When Ni₁₂Ga₇GeAs₄ [P6̄m2] is calculated with r2SCAN, the magnetic moment is 0.0 μB per atom.
When TlYNbO₂ [P3̄m1] is calculated with r2SCAN, the calculated band gap is 0.0 eV.
We ran r2SCAN on La₄Y₃ [I4/mmm] and found that its plasma frequency is 3.02 eV, its rms Fermi velocity is 3.47 ×10⁵ m/s, its resistivity times mean free path is 19.7 ×10⁻¹⁶ Ω m², its lowest plasma frequency is 1.63 eV, its highest plasma frequency is 3.52 eV and its resistivity times mean free path along best axis is 14.7 ×10⁻¹⁶ Ω m².
When Zn2CrTa2O8 [C2/c] is calculated with r2SCAN+U, the density is 7.53 g/cm³.
We ran r2SCAN+U shifted to the HSE06 gap on brownmillerite tetracalcium aluminoferrite and found that its refractive index at 589 nm (along a) is 1.88, its refractive index at 589 nm (along b) is 2.00 and its refractive index at 589 nm (along c) is 1.98. Experimentally, it has a refractive index of 1.98 and a refractive index of 2.01 (brownmillerite).
We ran r2SCAN+rVV10 on Sb₂Te₅ [C2/m] and found that its distance to the next valence band is 0.46 eV.
When ordered In₀.₁₂₅Al₀.₈₇₅N [Cm] is calculated with r2SCAN, the band gap's slope at 300 K (by vibrations at a fixed lattice) is -0.42 meV/K, the band gap's zero point shift (by vibrations at a fixed lattice) is -333 meV and the band gap's shift at 300 K (by vibrations at a fixed lattice) is -391 meV.
We ran HSE06 on F on O's site in amorphous Si2N2O (mean over sites) (remark: this method missed its lab check in oxides; a learned potential made the glass; only 3 of 6 sites gave a value) and found that its vertical level above valence band (charge 0 to -1) is 4.74 eV and its vertical level below conduction band (charge 0 to -1) is -0.08 eV.
When Na₂U₂S₅ [Cmce] is calculated with r2SCAN, the energy above hull is 52 meV/atom, the cohesive energy is 4.79 eV/atom, the density is 5.60 g/cm³ and the formation energy with spin-orbit coupling is -1.701 eV/atom.
We ran PET-OMat-S (machine-learned potential) on SrMoFeP2 [I-4m2] and found that its lowest optical phonon at the zone centre (negative if imaginary) is 98.14 cm⁻¹.
We ran r2SCAN+rVV10 on KNbS₄ [C2/c] and found that its hole mass (at 11° from c) is 1.9 m_e, its hole mass (along b) is 1.9 m_e and its hole mass (at 11° from the normal to the bc plane) is 3.0 m_e.
We ran r2SCAN shifted to the HSE06 gap on barium aluminosilicate [P2₁/c] and found that its refractive index at long wavelengths is 1.57, its electronic permittivity is 2.46, its refractive index at 589 nm is 1.58, its birefringence at long wavelengths is 0.008, its birefringence at 589 nm is 0.008 and its Abbe number is 74. As measured, it has a refractive index of 1.5824 (paracelsian, at 589 nm). As measured, BaAl2Si2O8 (celsian, C2/c) has a size of the birefringence of 0.01 (at 589 nm).
We ran PET-MAD-S 1.6 (machine-learned potential) on In₄Al₃P₄Bi₃ [R3m] (remark: without LO-TO splitting) and found that its highest zone-center phonon is 439 cm⁻¹.
We ran HSE06 on RbSc₃O₅ [Pnma] and found that its calculated least direct gap is 5.62 eV and its calculated band gap with spin-orbit coupling is 5.62 eV.
When C14 Laves phase ScTc₂ [P6₃/mmc] is calculated with isotropic Eliashberg theory in r2SCAN, the superconducting temperature by isotropic Eliashberg theory in r2SCAN is 18.4 K. As measured, it has a superconducting temperature of 10.9 K.
When uranium diarsenide [P4/nmm] is calculated with RPBE, the formation energy is -0.6 eV per atom. When it is measured, the formation enthalpy is -251 kJ/mol (298 K).
When Ti₂TaSi₆ [C222] is calculated with PBEsol, the elastic Debye temperature is 666.4 K.
We ran r2SCAN on ordered Cs₀.₅Na₀.₅N₂ [I4₁/amd] and found that its volume is 19 Å³ per atom.
When Ba₂MgAu₄Si₃ [P4̄m2] is calculated with r2SCAN, the reflectance (450 nm) is 49 %, the reflectance (550 nm) is 56 %, the reflectance (633 nm) is 53 % and the reflectance (650 nm) is 52 %.
We ran r2SCAN+rVV10 on I4/mmm Y2BiO2(001) on P42/mnm SnO2(100) (remark: this method failed a lab check: work of separation) and found that its work of separation is 3.09 J/m².
We ran PBEsol+DMFT on GdCo₂B₂C (100) [I4/mmm] (3.5 Å slab) and found that its largest lasting moment of a d shell in the paramagnet is 0.341 μB, its largest instantaneous moment of a d shell is 1.449 μB and its mass enhancement of the quasiparticles is 1.535.
We ran r2SCAN+rVV10 shifted to the HSE06 gap on NaScTe₄ [P4/nbm] and found that its refractive index at 589 nm (across c) is 5.29 and its refractive index at 589 nm (along c) is 2.84.
We ran r2SCAN+rVV10 on tetragonal Nb₅Ge₃(110) on a cubic ZnTe(110) substrate and found that its shortest distance across is 2.53 Å and its interface dipole is -0.30 eV.
We ran r2SCAN on Cu₂AlTeSe₂ [Cmc2₁] and found that its states at Fermi level with spin-orbit coupling is 0.53 per eV per atom.